Computed values

With r2SCAN+rVV10, we obtain for Cs2NaHoCl6 [Fm-3m] (remark: 4f levels left out) an energy above hull of 0.0 meV/atom and a density of 3.71 g/cm³.

With r2SCAN+U ΔSCF, scaled to measurement, we obtain for Ca2AlO3Br [P4/nmm] (site: Ca2) an energy of Ce³⁺'s lowest 4f-5d absorption of 3.42 eV and an energy of Ce³⁺'s 5d-4f emission of 3.27 eV.

With r2SCAN with HSE06's shift, we obtain for amorphous Ge–As–Te–S (21 at.% Ge, 28 at.% As, 21 at.% Te and 30 at.% S) (remark: a learned potential made the glass; this method failed a lab check: Tauc gap, between like materials) a calculated Tauc gap of 1.057 eV.

Calculations on monoclinic Os2O5 [No. 15] with r2SCAN yield a volume of 11 Å³/atom.

With r2SCAN, we obtain for rhombohedral Y2NbRh3 [No. 166] a states at the Fermi level per eV per atom of its element (Y 4d) of 0.38, a states at the Fermi level per eV per atom of its element (Nb 4d) of 0.80 and a states at the Fermi level per eV per atom of its element (Rh 4d) of 0.28.

Calculations on orthorhombic Ba3SrTe4 [No. 65] with r2SCAN+rVV10 shifted to the HSE06 gap yield a calculated onset above band gap of 0.41 eV, an onset of direct absorption at 10 per μm of 2.94 eV, a direct absorption at 589 nm of 0.00 per μm and an efficiency of an ideal solar cell 0.5 μm thick by direct absorption of 7.9 %.

Calculations on Ti2Mn [Cmcm] with r2SCAN yield an electrons per atom (filled shells, Ti 3d) of 3.0, a band centre from the Fermi level (filled shells, Ti 3d) of -1.54 eV, an electrons per atom (filled shells, Mn 3d) of 6.0 and a band centre from the Fermi level (filled shells, Mn 3d) of -1.48 eV.

With r2SCAN, we obtain for CaAuGa [Pnma] a volume of 21 Å³/atom. Measurements on it find a volume of 21.31 Å³/atom (diffraction).

Calculations on monoclinic MgInGa3 [No. 14] with r2SCAN yield a resistivity times mean free path along worst axis of 26.5 ×10⁻¹⁶ Ω m².

Calculations on the (111) surface of L12 MnZn3 [Pm-3m] (ending in MnZn3 over MnZn3) with r2SCAN yield a work function of 4.5 eV.

With r2SCAN+rVV10 shifted to the HSE06 gap, we obtain for monoclinic Rb2Hg2SnTe4 [No. 12] a refractive index at long wavelengths of 3.08, an electronic permittivity of 9.50, a refractive index at 589 nm of 3.57, a birefringence at long wavelengths of 0.384, a birefringence at 589 nm of 0.490 and an onset of direct absorption at 1 per μm of 1.23 eV.

Calculations on Mg4SnGe [R-3m] (at 600 K) with r2SCAN yield a cubic forces at classical thermal displacements percent of harmonic of 30, a four phonon percent of heat carrying phonons scattering of 11 and a tunnelling percent of conductivity of 9.

Calculations on hexagonal LuYGa6 [No. 194] with r2SCAN yield a density of 7.62 g/cm³, an energy above competing phases of 30 meV/atom, a cohesive energy of 3.70 eV/atom and a states at Fermi level of 0.26 per eV per atom.

Calculations on cubic Sc2RuCo [No. 225] with HSE06 yield a density of states within about 0.2 eV of the Fermi level of 0.418 states/eV per atom and a mean Fermi velocity of 7.846 10⁵ m/s.

With AM05, we obtain for monoclinic ZrMoTi2Si4 [No. 6] a density of states within about 0.2 eV of the Fermi level of 0.622 states/eV per atom.

Calculations on orthorhombic Ba2Au4ZnGaIn2 [No. 21] with AM05 yield a volume of 24 Å³/atom.

Calculations on monoclinic Hf2Ti2C3(2 0 1) surface [No. 12] (Ti-terminated, with C beneath) with r2SCAN yield a work function of 3.4 eV.

With r2SCAN, we obtain for the 193Ir Mössbauer spectrum of orthorhombic RuIrZn6 [No. 25] an isomer shift against Ir metal (Ir) of -0.56 mm/s.

Calculations on tetragonal Y4ZnSi3 [No. 123] (on the lattice of Y4ZnGa3) with rSCAN yield a density of states within about 0.2 eV of the Fermi level of 0.721 states/eV per atom.

With EV93, we obtain for trigonal Li2NiO2 [No. 164] a largest spin moment on one atom of 1.566 μB.

With r2SCAN+SOC, we obtain for hexagonal Sr3CrN3 [No. 176] (remark: The undoped crystal's own electrons and holes change the coefficient by 10 μV/K or more up to 10²⁰ per cm³ at 300 K, up to 10²¹ at 600 K and up to 10²¹ at 900 K, and the second set's often at heavier doping and lower temperature too. Those values, of which some even have their sign reversed, hang on the overlap, and on giving electrons and holes the same relaxation time. r2SCAN can close a real gap. HSE06 gives these bands no gap) a undoped conductivity over relaxation time (a, 300 K) of 6.0 ×10¹⁸ per Ω m s, a undoped conductivity over relaxation time (a, 600 K) of 6.0 ×10¹⁸ per Ω m s, a undoped conductivity over relaxation time (a, 900 K) of 6.0 ×10¹⁸ per Ω m s, a undoped conductivity over relaxation time (c, 300 K) of 90 ×10¹⁸ per Ω m s, a undoped conductivity over relaxation time (c, 600 K) of 90 ×10¹⁸ per Ω m s and a undoped conductivity over relaxation time (c, 900 K) of 88 ×10¹⁸ per Ω m s.

With PET-OMAD-S (machine-learned potential), we obtain for rhombohedral NbAl5 [No. 167] (remark: without LO-TO splitting) a top optical phonon of 371 cm-1.

With HSE06, we obtain for monoclinic lanthanum disulfide [No. 12] a calculated band gap of 2.8 eV.

Calculations on tetragonal AgCuInGaTe4(1 0 1) surface [No. 82] (Cu-terminated, with Te beneath, from the bulk band edges) with HSE06 yield a surface ionization energy of 5.3 eV.

Calculations on H in an interstitial position (H_i) in tetragonal AgZn2AlS4 [No. 121] with HSE06 yield a transition level above valence band (+1/-1) of 2.11 eV and a transition level below conduction band (+1/-1) of 0.98 eV.

Calculations on triclinic Ir2SiO7 [No. 1] with r2SCAN+rVV10 (remark: the magnetic order is undecided) yield a largest atomic moment of 0.57 μB, a magnetisation of 0.00 T, a size of the spin polarisation at Fermi level of 0.00 % and a lead of parallel spins over the best other order of -4 meV per magnetic atom.

With HSE06, we obtain for cubic Rb2Sr2(CO3)3 [No. 199] a calculated band gap of 6.5 eV.

Calculations on cubic Hf3TaP [No. 221] with SOGGA yield an energy of formation of 0.0 eV/atom.

With r2SCAN, we obtain for hexagonal Zr2TaB6 [No. 191] a mean Bader basin volume (Zr) of 11.4 Å³, a mean Bader basin volume (Ta) of 12.4 Å³ and a mean Bader basin volume (B) of 8.9 Å³.

With r2SCAN+rVV10, we obtain for La6GeSe2S3 [C2/m] an elastic constant (C46) of -12.4 GPa.

With r2SCAN+rVV10 shifted to the HSE06 gap, we obtain for RbBaVSe4 [P21/m] a refractive index at 589 nm (at 41° from c) of 2.72, a refractive index at 589 nm (at 21° from a) of 3.20 and a refractive index at 589 nm (along b) of 3.23.

Calculations on orthorhombic SrLaGe [No. 62] with r2SCAN yield a mean Bader basin volume (Sr) of 22.9 Å³, a mean Bader basin volume (La) of 30.3 Å³ and a mean Bader basin volume (Ge) of 44.1 Å³.